DFT results

Q: What does r2SCAN+rVV10 give for I4/mmm MoSi2(101) on I-4 BPO4(100) (remark: this method failed a lab check: work of separation)?
A: The work of separation is 0.203 J/m².

Q: What does DFT (r2SCAN) give for monoclinic NbAs2 (niobium diarsenide) (C2/m)?
A: The volume is 18.2 Å³ per atom.
Experiment gives it a volume of 18.01 Å³/atom (295 K, diffraction).

Task: estimate the DFT (r2SCAN) result for hexagonal YSc2B6 (P6/mmm).
Answer: bulk modulus 184 GPa

Q: What does r2SCAN with HSE06 band edges give for Cu vacancy in Cu2HfTe3 (C2/m) (site 4i at 0.29 0 0.58, in the growth that favours it most)?
A: The formation energy with Fermi level at valence band top (charge 0) is 0.15 eV and the formation energy with Fermi level at valence band top (charge -1) is 0.17 eV.

Q: What does r2SCAN+rVV10 give for orthorhombic CH4N4O2 (Fdd2)?
A: The volume is 8.3 Å³ per atom.
Experimentally, CH4N4O2 (Fdd2) has a volume of 8.92 Å³/atom (diffraction).

Task: estimate the DFT (r2SCAN) result for orthorhombic MgHgS2 (Pna2_1).
Answer: mean Bader charge (Mg) 1.68 e, mean Bader charge (Hg) 0.60 e and mean Bader charge (S) -1.14 e

Q: What does DFT (r2SCAN) give for Mo2ZrCN2 (P3m1)?
A: The density of states within about 0.2 eV of the Fermi level is 0.482 states/eV per atom.

Q: What does r2SCAN+rVV10 give for orthorhombic Ba3SiAs4 (Pnma)?
A: The distance to the next valence band is 0.00 eV.

Task: estimate the DFT-PBEsol result for InAl4P4Sb (R3m) (-3% uniaxial strain along [11-20]) (remark: without LO-TO splitting).
Answer: highest zone-center phonon frequency 445 cm⁻¹

Task: estimate the r2SCAN+SOC result for conduction electrons in tetragonal Ag4HfTe4 (I-42m).
Answer: highest power factor over relaxation time (300 K) 12 ×10¹⁰ W/(m K² s), highest power factor over relaxation time (600 K) 21 ×10¹⁰ W/(m K² s) and highest power factor over relaxation time (900 K) 26 ×10¹⁰ W/(m K² s)

Q: What does DFT (r2SCAN) give for monoclinic Zr8Ta3SbO26 (C2)?
A: The net magnetic moment is 0.00 μB per atom.

Q: What does DFT-PBEsol give for HfLi2 (P6/mmm)?
A: The density of states within about 0.2 eV of the Fermi level is 0.659 states/eV per atom, the mean Fermi velocity is 3.837 10⁵ m/s, the shear modulus (Hill average) is 25.93 GPa, the Young's modulus (Hill average) is 64.05 GPa, the elastic constant C11 is 63.67 GPa and the elastic constant C12 is 21.71 GPa.

Q: What does r2SCAN+rVV10 give for trigonal Cs3BaPb2Br9 (P-3m1)?
A: The mean Bader basin volume (Cs) is 44.1 Å³, the mean Bader basin volume (Ba) is 27.7 Å³, the mean Bader basin volume (Pb) is 23.9 Å³ and the mean Bader basin volume (Br) is 44.8 Å³.

Q: What does DFT-PBEsol give for CoInPd4 (Pm)?
A: The mean distance from the Pd site to its 12 nearest neighbours is 2.757 Å.

Task: estimate the r2SCAN+rVV10 result for rhombohedral Cm2AsSe (R-3m).
Answer: mean Bader charge (Cm) 1.53 e, mean Bader charge (As) -1.68 e and mean Bader charge (Se) -1.37 e

Task: estimate the DFT-PBEsol result for the (1 0 0) face of orthorhombic V5Cr (Cmmm) (10.4 Å thin film).
Answer: calculated band gap 0.00 eV

Task: estimate the DFT (r2SCAN) result for orthorhombic BaPdS2 (Cmcm).
Answer: lattice thermal conductivity along a at 300 K by the Boltzmann equation in r2SCAN 1.26 W/(m K), lattice thermal conductivity along b at 300 K by the Boltzmann equation in r2SCAN 1.29 W/(m K), lattice thermal conductivity along c at 300 K by the Boltzmann equation in r2SCAN 2.32 W/(m K), free path beyond which half of the heat is carried at 300 K by the Boltzmann equation in r2SCAN 5.6 nm, mean lattice thermal conductivity with one isotope of each element at 300 K by the Boltzmann equation in r2SCAN 1.64 W/(m K) and share of the heat-carrying phonons' scattering that is by four-phonon collisions at 300 K by the Boltzmann equation in r2SCAN 21.2 %

Task: estimate the DFT (r2SCAN) result for tetragonal Sr2Ni4ZnGe3 (P-4m2).
Answer: permittivity at 633 nm (ε1) -6.4 and permittivity at 633 nm (ε2) 13

Task: estimate the DFT (r2SCAN) result for PrRhSn (P-62m).
Answer: vibrational free energy (50 K) 20 meV/atom, vibrational free energy (100 K) 14 meV/atom, vibrational free energy (200 K) -12 meV/atom, vibrational free energy (298 K) -50 meV/atom, vibrational free energy (600 K) -211 meV/atom and vibrational free energy (1000 K) -485 meV/atom

Task: estimate the DFT (r2SCAN) result for the (1 0 0) face of rock salt magnesium oxide.
Answer: surface energy 1.09 J/m²
Experiment gives the (100) surface of MgO (Fm-3m) a surface energy of 1.15 J/m² ((100) face, 293 K, effective fracture surface energy, may include plastic work, cleavage).

Task: estimate the r2SCAN+rVV10 result for BeF2(10-10) on ferroelectric orthorhombic HfO2(110).
Answer: shortest distance across 1.49 Å

Task: estimate the r2SCAN+SOC result for conduction electrons in monoclinic As2Se2S (C2/m) (remark: The undoped crystal's own electrons and holes change the coefficient by 10 μV/K or more up to 10¹⁸ per cm³ at 900 K, and the second set's often at heavier doping and lower temperature too. Those values hang on the gap, and on giving electrons and holes the same relaxation time. r2SCAN usually makes a gap too narrow. HSE06 gives these bands a gap of 1.18 eV).
Answer: Seebeck coefficient at 600 K (doping 1e+18 per cm³) -495 μV/K, Seebeck coefficient at 600 K (doping 1e+19 per cm³) -304 μV/K, Seebeck coefficient at 600 K (doping 1e+20 per cm³) -143 μV/K and Seebeck coefficient at 600 K (doping 1e+21 per cm³) -50 μV/K

Q: What does DFT (r2SCAN) give for orthorhombic Pd6Cu2Au (Fmmm)?
A: The states at the Fermi level is 0.92 per eV per atom.

Task: estimate the r2SCAN+rVV10 result for monoclinic Ga2TeSeS (Cc).
Answer: hydrostatic bulk modulus 32.3 GPa